Crystal  Symmetry  Theory  Result  measured
Ba2Eu2BiAsO  I4mm  r2SCAN+rVV10  convex hull distance ΔE_hull 9 meV/atom; E_coh 4.39 eV atom⁻¹; density of states at the Fermi level 0.11 per eV per atom; bare Sommerfeld coefficient 1.89 mJ/(mol K²); crystallographic density D_x 6.85 g/cm3; SOC-corrected formation energy -1.852 eV atom⁻¹  -
orthorhombic La-Pd-Al compound LaPdAl4  Pmma  DFT-r2SCAN  convex hull distance ΔE_hull 106 meV/atom; E_coh 4.30 eV atom⁻¹; density of states at the Fermi level 0.45 per eV per atom; bare Sommerfeld coefficient 6.36 mJ/(mol K²); crystallographic density D_x 5.03 g/cm3  -
monoclinic La-Ni-Al compound LaNiAl  C2/m  DFT-r2SCAN  convex hull distance ΔE_hull 0.0 meV/atom; E_coh 4.59 eV atom⁻¹; density of states at the Fermi level 0.43 per eV per atom; bare Sommerfeld coefficient 3.06 mJ/(mol K²); crystallographic density D_x 5.95 g/cm3  LaNiAl (phase not stated): Sommerfeld coefficient 1.899 mJ/(mol K²) (heat capacity)
monoclinic Fe-Pt compound FePt  Cm  DFT-r2SCAN  convex hull distance ΔE_hull 92 meV/atom; E_coh 5.42 eV atom⁻¹; density of states at the Fermi level 0.63 per eV per atom; bare Sommerfeld coefficient 2.96 mJ/(mol K²); crystallographic density D_x 14.84 g/cm3; SOC-corrected formation energy -0.235 eV atom⁻¹  FePt (P4/mmm): formation enthalpy -0.238 eV per atom; FePt (tetraferroplatinum, tetragonal, P4/mmm): density 15.16 g/cm³
Ti3In  I4/mmm  DFT-r2SCAN  convex hull distance ΔE_hull 0.0 meV/atom; E_coh 4.31 eV atom⁻¹; density of states at the Fermi level 0.62 per eV per atom; bare Sommerfeld coefficient 5.84 mJ/(mol K²); crystallographic density D_x 5.88 g/cm3  -
BaNiIr2  R3m  DFT-r2SCAN  convex hull distance ΔE_hull 65 meV/atom; E_coh 5.44 eV atom⁻¹; density of states at the Fermi level 0.65 per eV per atom; bare Sommerfeld coefficient 6.12 mJ/(mol K²); crystallographic density D_x 10.65 g/cm3; SOC-corrected formation energy -0.211 eV atom⁻¹  -
Cr8Mn  I4/mmm  DFT-r2SCAN  convex hull distance ΔE_hull 18 meV/atom; E_coh 3.44 eV atom⁻¹; density of states at the Fermi level 0.37 per eV per atom; bare Sommerfeld coefficient 7.92 mJ/(mol K²); crystallographic density D_x 6.62 g/cm3  -
rhombohedral tin bismuth arsenide (Sn2BiAs)  R-3m  r2SCAN+rVV10  convex hull distance ΔE_hull 80 meV/atom; E_coh 3.11 eV atom⁻¹; density of states at the Fermi level 0.45 per eV per atom; bare Sommerfeld coefficient 4.20 mJ/(mol K²); crystallographic density D_x 7.98 g/cm3; SOC-corrected formation energy 0.025 eV atom⁻¹  -
TiPd4Al5  P4/mmm  DFT-r2SCAN  convex hull distance ΔE_hull 33 meV/atom; E_coh 4.71 eV atom⁻¹; density of states at the Fermi level 0.34 per eV per atom; bare Sommerfeld coefficient 8.1 mJ/(mol K²); crystallographic density D_x 6.92 g/cm3  -
tetragonal Sc-Au-Ga compound Sc3Au2Ga  P4/mmm  DFT-r2SCAN  convex hull distance ΔE_hull 10 meV/atom; E_coh 4.42 eV atom⁻¹; density of states at the Fermi level 0.56 per eV per atom; bare Sommerfeld coefficient 7.92 mJ/(mol K²); crystallographic density D_x 8.64 g/cm3; SOC-corrected formation energy -0.812 eV atom⁻¹  -
monoclinic La-Pd-Pt compound La5Pd2Pt5  C2/m  DFT-r2SCAN  convex hull distance ΔE_hull 45 meV/atom; E_coh 5.80 eV atom⁻¹; density of states at the Fermi level 0.57 per eV per atom; bare Sommerfeld coefficient 16.2 mJ/(mol K²); crystallographic density D_x 10.9 g/cm3; SOC-corrected formation energy -1.075 eV atom⁻¹  -
orthorhombic calcium nickel germanide (Ca3Ni4Ge4)  Immm  DFT-r2SCAN  convex hull distance ΔE_hull 27 meV/atom; E_coh 4.22 eV atom⁻¹; density of states at the Fermi level 0.54 per eV per atom; bare Sommerfeld coefficient 14.0 mJ/(mol K²); crystallographic density D_x 5.40 g/cm3  -
orthorhombic lanthanum bismuth antimonide (LaBi2Sb2)  Cmcm  r2SCAN+rVV10  convex hull distance ΔE_hull 100 meV/atom; E_coh 3.51 eV atom⁻¹; density of states at the Fermi level 0.37 per eV per atom; bare Sommerfeld coefficient 4.30 mJ/(mol K²); crystallographic density D_x 8.44 g/cm3; SOC-corrected formation energy -0.528 eV atom⁻¹  -
cubic yttrium zinc manganese oxide (YZn3Mn4O12)  Im-3  r2SCAN+U  convex hull distance ΔE_hull 89 meV/atom; density of states at the Fermi level 0.10 per eV per atom; bare Sommerfeld coefficient 4.8 mJ/(mol K²); crystallographic density D_x 5.92 g/cm3  -
Li2PbIrCl8  P2/m  DFT-r2SCAN  convex hull distance ΔE_hull 70 meV/atom; E_coh 3.19 eV atom⁻¹; density of states at the Fermi level 0.31 per eV per atom; bare Sommerfeld coefficient 8.8 mJ/(mol K²); crystallographic density D_x 4.11 g/cm3; SOC-corrected formation energy -1.219 eV atom⁻¹  -
Ca3Ni3Cu  Cmcm  DFT-r2SCAN  convex hull distance ΔE_hull 25 meV/atom; E_coh 3.53 eV atom⁻¹; density of states at the Fermi level 0.64 per eV per atom; bare Sommerfeld coefficient 10.50 mJ/(mol K²); crystallographic density D_x 4.46 g/cm3  -
orthorhombic platinum telluride (PtTe)  Cmcm  DFT-r2SCAN  convex hull distance ΔE_hull 109 meV/atom; E_coh 4.25 eV atom⁻¹; density of states at the Fermi level 0.38 per eV per atom; bare Sommerfeld coefficient 1.78 mJ/(mol K²); crystallographic density D_x 11.99 g/cm3; SOC-corrected formation energy -0.236 eV atom⁻¹  PtTe (R-3m): Sommerfeld coefficient 3 mJ/(mol K²) (from 0.63 to 2.3 K, from the heat capacity, on a single crystal)
tetragonal FePdOTe  P4/nmm  DFT-r2SCAN  convex hull distance ΔE_hull 183 meV/atom; E_coh 4.19 eV atom⁻¹; density of states at the Fermi level 0.47 per eV per atom; bare Sommerfeld coefficient 4.44 mJ/(mol K²); crystallographic density D_x 7.52 g/cm3; SOC-corrected formation energy -0.719 eV atom⁻¹  -
tetragonal lutetium nickel silicide (LuNi2Si2)  I4/mmm  DFT-r2SCAN  convex hull distance ΔE_hull 0.0 meV/atom; E_coh 5.44 eV atom⁻¹; density of states at the Fermi level 0.60 per eV per atom; bare Sommerfeld coefficient 7.05 mJ/(mol K²); crystallographic density D_x 8.12 g/cm3  -
orthorhombic magnesium zirconium carbide (MgZr3C)  Cmcm  DFT-r2SCAN  convex hull distance ΔE_hull 62 meV/atom; E_coh 5.67 eV atom⁻¹; density of states at the Fermi level 0.74 per eV per atom; bare Sommerfeld coefficient 8.80 mJ/(mol K²); crystallographic density D_x 5.30 g/cm3  -
monoclinic Sr-Ag-Zn compound SrAgZn11  C2/m  DFT-r2SCAN  convex hull distance ΔE_hull 88 meV/atom; E_coh 1.73 eV atom⁻¹; density of states at the Fermi level 0.33 per eV per atom; bare Sommerfeld coefficient 10.0 mJ/(mol K²); crystallographic density D_x 7.18 g/cm3  -
tetragonal chromium iron platinum nitride (CrFe2PtN)  P4/mmm  DFT-r2SCAN  convex hull distance ΔE_hull 180 meV/atom; E_coh 4.97 eV atom⁻¹; density of states at the Fermi level 0.47 per eV per atom; bare Sommerfeld coefficient 5.60 mJ/(mol K²); crystallographic density D_x 10.46 g/cm3; SOC-corrected formation energy -0.308 eV atom⁻¹  -
orthorhombic La-Mg-Au-Tl compound La3Mg2Au3Tl  Amm2  DFT-r2SCAN  convex hull distance ΔE_hull 0.0 meV/atom; E_coh 3.80 eV atom⁻¹; density of states at the Fermi level 0.69 per eV per atom; bare Sommerfeld coefficient 14.67 mJ/(mol K²); crystallographic density D_x 9.10 g/cm3; SOC-corrected formation energy -0.769 eV atom⁻¹  -
orthorhombic rubidium manganese iron selenide (Rb2MnFeSe4)  Fddd  r2SCAN+rVV10  convex hull distance ΔE_hull 39 meV/atom; E_coh 3.59 eV atom⁻¹; density of states at the Fermi level 0.38 per eV per atom; bare Sommerfeld coefficient 7.12 mJ/(mol K²); crystallographic density D_x 4.23 g/cm3  -
tetragonal Ta-Nb-V-Ru compound TaNbVRu  P4mm  DFT-r2SCAN  convex hull distance ΔE_hull 16 meV/atom; E_coh 6.64 eV atom⁻¹; density of states at the Fermi level 0.48 per eV per atom; bare Sommerfeld coefficient 4.56 mJ/(mol K²); crystallographic density D_x 11.32 g/cm3; SOC-corrected formation energy -0.308 eV atom⁻¹  -
hexagonal palladium indium antimonide (Pd2InSb)  P-6m2  DFT-r2SCAN  convex hull distance ΔE_hull 32 meV/atom; E_coh 3.77 eV atom⁻¹; density of states at the Fermi level 0.47 per eV per atom; bare Sommerfeld coefficient 4.40 mJ/(mol K²); crystallographic density D_x 9.23 g/cm3; SOC-corrected formation energy -0.475 eV atom⁻¹  -
triclinic nickel zinc silicide (Ni3ZnSi2)  P1  DFT-r2SCAN  convex hull distance ΔE_hull 16 meV/atom; E_coh 4.56 eV atom⁻¹; density of states at the Fermi level 0.32 per eV per atom; bare Sommerfeld coefficient 4.50 mJ/(mol K²); crystallographic density D_x 7.30 g/cm3  -
Sc3Ir4Si4  Immm  DFT-r2SCAN  convex hull distance ΔE_hull 82 meV/atom; E_coh 6.46 eV atom⁻¹; density of states at the Fermi level 0.36 per eV per atom; bare Sommerfeld coefficient 9.3 mJ/(mol K²); crystallographic density D_x 9.80 g/cm3; SOC-corrected formation energy -1.062 eV atom⁻¹  -
Pt4Cu3Al  I4/mmm  DFT-r2SCAN  convex hull distance ΔE_hull 0.0 meV/atom; E_coh 5.23 eV atom⁻¹; density of states at the Fermi level 0.37 per eV per atom; bare Sommerfeld coefficient 6.96 mJ/(mol K²); crystallographic density D_x 15.25 g/cm3; SOC-corrected formation energy -0.456 eV atom⁻¹  -
monoclinic Ba-Ag-Sn compound Ba3Ag3Sn8  C2/m  DFT-r2SCAN  convex hull distance ΔE_hull 88 meV/atom; E_coh 3.29 eV atom⁻¹; density of states at the Fermi level 0.31 per eV per atom; bare Sommerfeld coefficient 10.4 mJ/(mol K²); crystallographic density D_x 6.96 g/cm3; SOC-corrected formation energy -0.380 eV atom⁻¹  -
tetragonal tantalum vanadium antimonide (Ta5VSb2)  P-4m2  DFT-r2SCAN  convex hull distance ΔE_hull 25 meV/atom; E_coh 6.35 eV atom⁻¹; density of states at the Fermi level 0.33 per eV per atom; bare Sommerfeld coefficient 6.16 mJ/(mol K²); crystallographic density D_x 14 g/cm3; SOC-corrected formation energy -0.163 eV atom⁻¹  -
tetragonal lanthanum tin germanide (La8SnGe5)  I-4  DFT-r2SCAN  convex hull distance ΔE_hull 10 meV/atom; E_coh 4.82 eV atom⁻¹; density of states at the Fermi level 0.03 per eV per atom; bare Sommerfeld coefficient 0.8 mJ/(mol K²); crystallographic density D_x 6.22 g/cm3; SOC-corrected formation energy -0.959 eV atom⁻¹  -